DFT results

Calculations on rhombohedral Ba2Rh2Zn (R-3m) with r2SCAN+rVV10 yield a volume of 32.4 Å³/atom.
Calculations on monoclinic Na4FeO3 (Cc) with r2SCAN+U yield a formation energy of -1.52 eV/atom. Measurements on Na4FeO3 (Cc) find a formation enthalpy of -1206 kJ/mol (298 K, acid solution calorimetry).
With r2SCAN+rVV10 shifted to the HSE06 gap, we obtain for tetragonal K5AuPoO2 (P4/mmm) a refractive index at long wavelengths of 1.86, an electronic permittivity of 3.46, a refractive index at 589 nm of 1.94, a birefringence at long wavelengths of 0.129, a birefringence at 589 nm of 0.171 and an onset of direct absorption at 1 per μm of 2.93 eV.
With HSE06 + spin-orbit coupling, we obtain for InxAl1−xN (x = 0.125)/AlN grown on Al0.375Ga0.625N(0001) an electron barrier from the first layer into the second of 0.814 eV, a calculated first layer's gap of 4.406 eV and a calculated second layer's gap of 5.286 eV.
With DFT-HSE06, we obtain for Y at the Si position (YSi) in Si–N–O glass (36.4 at.% Si, 18.2 at.% N and 45.5 at.% O) (site average) (remark: this method missed its lab check in oxides; a learned potential made the glass; HSE06 spreads holes too much in silica; only 3 of 6 sites gave a value) a vertical level above valence band (charge -1 to 0) of 0.32 eV and a vertical level below conduction band (charge -1 to 0) of 5.25 eV.
With DFT-HSE06, we obtain for the C–N complex (C(Si)–N(i)) in 4H-silicon carbide (remark: C_Si–N_i(+2) can rearrange into a lower defect; the host may rearrange around C_Si–N_i(+2); C_Si–N_i(+1) can rearrange into a lower defect; the host may rearrange around C_Si–N_i(+1); C_Si–N_i can rearrange into a lower defect) a transition level above valence band (+2/+1) of 0.97 eV and a transition level below conduction band (+2/+1) of 2.17 eV.
Calculations on tetragonal Ti4VRh3 (I4/mmm) with DFT-r2SCAN yield a resistivity times mean free path along worst axis of 44.1 ×10⁻¹⁶ Ω m².
With PET-OMat-S (machine-learned potential), we obtain for tetragonal Sc3Co2Zn (P4/mmm) (remark: not the ground state) a bulk modulus of 97 GPa.